Calculations on Y2GeI2 (P-3m1) with HSE06 yield a theoretical Eg^dir of 0.99 eV. Calculations on cubic rubidium hexafluorogermanate with PBE yield a static k value of 6.1. With AM05, we obtain for Lu (P63/mmc) an electronic density of states near the Fermi level (within about 0.2 eV) of 1.625 states/eV per atom and a mean carrier speed at the Fermi energy of 3.120 10⁵ m/s. With GW (G0W0@PBE), we obtain for brucite MgH2O2 (P-3m1) (+1% uniaxial strain along [11-20], other dimensions held) a theoretical VBM–CBM gap of 7.38 eV. With PBE, we obtain for SrZnSn (P6_3/mmc, no. 194) a theoretical VBM–CBM gap of 0.00 eV. With r2SCAN, we obtain for ThB6 (Pm-3m) a volume of 9.9 Å³ per atom. Measurements on it find a volume of 9.80 Å³/atom (diffraction). With HSE06, we obtain for Cs2LaAcO4 (P-3m1, no. 164) a theoretical VBM–CBM gap of 4.12 eV. With VASP (PBEsol with hybrid band edges), we obtain for a crystal of BP with silicon doping of 10^17.65 per cm³, thermally annealed at 575 °C following 900 °C growth at anion share 0 under hydrogen at 10^−3 bar a log10 hole carrier concentration (cm-3) of 17.48, a log₁₀ of the solute saturation concentration in cm⁻³ of 18.45 and a supersaturation expressed as a chemical potential difference of -0.355 eV. Calculations on thallium magnesium trifluoride (TlMgF3) (Pm-3m, no. 221) with r2SCAN yield a ρ_calc of 6.98 g/cm3, an E_hull (compound itself excluded from the hull) of -1 meV/atom and a cohesive energy (E_coh) of 4.36 eV per atom. Calculations on GaP, doped with 10^18.3 cm⁻³ Be, grown at 900 °C with anion share 0 with our DFT code (r2SCAN) yield a log10 hole carrier concentration (cm-3) of 18.20, an acceptor energy level of 0.0392 eV, a log₁₀ of the solute saturation concentration in cm⁻³ of 19.40 and a supersaturation expressed as a chemical potential difference of -0.517 eV. Calculations on Zr2ReH6 (I4/mmm, no. 139) with PBEsol yield a volume of 8.1 Å³ per atom. With WC, we obtain for ferroelectric orthorhombic hafnium dioxide (+2.4% biaxial strain in the (010) plane) a theoretical direct gap Eg,dir of 4.383 eV. In experiments on unstrained HfO2 (monoclinic, P21/c), the smallest direct gap is 5.61 eV (powder, 300 K, diffuse reflectance). With PET-OMAD-S (machine-learned potential), we obtain for Cs2HF (P4/mmm, no. 123) a bulk modulus B0 of 18 GPa. With r2SCAN+U, we obtain for cubic potassium hexafluorochromate(IV) (remark: the magnetic order is undecided) a net magnetic moment μ of 0.22 Bohr magnetons per atom. Calculations on Y3UN4 (I4/mmm, no. 139) with r2SCAN yield a net magnetic moment μ of 0.23 Bohr magnetons per atom. With r2SCAN, we obtain for Hf2V2C3 (C2/m, no. 12) a ρ_calc of 9.72 g/cm3, an E_hull (compound itself excluded from the hull) of 21 meV/atom, a cohesive energy (E_coh) of 7.26 eV per atom and a N(EF) of 0.369 per eV per atom. Calculations on β-cobalt monoaluminide with PBEsol yield an electronic density of states near the Fermi level (within about 0.4 eV) of 0.426 states/eV per atom, an arithmetic mean of the Voigt and Reuss shear moduli of 123.8 GPa, an E_VRH of 306.4 GPa, a c11 of 316.1 GPa, a c12 of 133.1 GPa and a c44 of 151.7 GPa. Measurements on CoAl (Pm-3m) find a Young's modulus of 294 GPa (B2). Calculations on tetragonal molybdenum digermanide with r2SCAN yield an E_f of -0.10 eV per atom. Calculations on Cs2ZnVF6 (Fm-3m, no. 225) with r2SCAN+U (remark: the magnetic order is undecided) yield a net magnetic moment μ of 0.30 Bohr magnetons per atom. With r2SCAN, we obtain for TlCuMnO2 (Ima2) a ρ_calc of 7.62 g/cm3, an E_hull (compound itself excluded from the hull) of 178 meV/atom and a cohesive energy (E_coh) of 4.05 eV per atom. Calculations on LaAuSi (P6_3/mmc, no. 194) with PBE yield a ρ_calc of 8.56 g/cm3, an E_hull (compound itself excluded from the hull) of -69 meV/atom, a cohesive energy (E_coh) of 4.80 eV per atom and a N(EF) of 0.46 per eV per atom. With PBEsol, we obtain for BeZnS2 (P3m1) (-2% uniaxial strain along [0001]) a strain averaged over the two transverse directions of 0.484 %. With the Bethe-Salpeter equation (on r2SCAN's bands), we obtain for AsOI (P2_1, no. 4) a splitting between the lowest singlet and the lowest bright exciton of 0.000 meV. Calculations on GaAl2In2Sb5 (Cm, no. 8) with PBE+D4 yield a volume of 31.4 Å³ per atom. With VASP (PBEsol with hybrid band edges), we obtain for zinc-doped AlP with a dopant concentration of 10^18.5 cm⁻³, grown at 1000 °C and anion share 1 a log₁₀ of the solute saturation concentration in cm⁻³ of 18.92 and a supersaturation expressed as a chemical potential difference of -0.166 eV. Calculations on a sheet of In2SeS (R3m, no. 160) (4 layers) with MACE-MPA-0+D3(BJ) (machine-learned potential) yield a cleaving energy of 0.28 J m⁻². With rSCAN, we obtain for Pt (Fm-3m) (at 10 GPa) a volume of 14.8 Å³ per atom. Measurements on Pt (Fm-3m) at ambient pressure find a volume of 15.08 Å³/atom (diffraction). Calculations on sphalerite-type cadmium(II) telluride (-2% biaxial strain in the (001) plane) with Stillinger-Weber (force field) yield a frequency of the lowest Γ-point optical mode (negative values denote imaginary frequencies) of 171.1 cm-1. Calculations on YAu2Sn (Fm-3m, no. 225) (no spin) with r2SCAN yield a volume of 21.4 Å³ per atom. Calculations on Cu2MgSiS4 (Cmcm, no. 63) with r2SCAN yield a ρ_calc of 3.28 g/cm3 and a cohesive energy (E_coh) of 4.04 eV per atom. Measurements on Cu2MgSiS4 (orthorhombic, Pmn21) find a density of 3.392 g/cm³ (from X-ray cell). With r2SCAN+U+rVV10, we obtain for Pb2FeWO6 (Pnma) a largest atom-resolved magnetic moment of 3.40 Bohr magnetons, a μ_0M_s of 0.00 T and an energy advantage of parallel spin alignment over the best alternative arrangement of -5 meV per magnetic atom. With WC, we obtain for BeZnSe2 (R3m, no. 160) (+1.5% biaxial strain in the (0001) plane) an E(ε) − E(0) of 3.583 meV/atom and an average in-plane stress (tensile positive) of 2.104 GPa.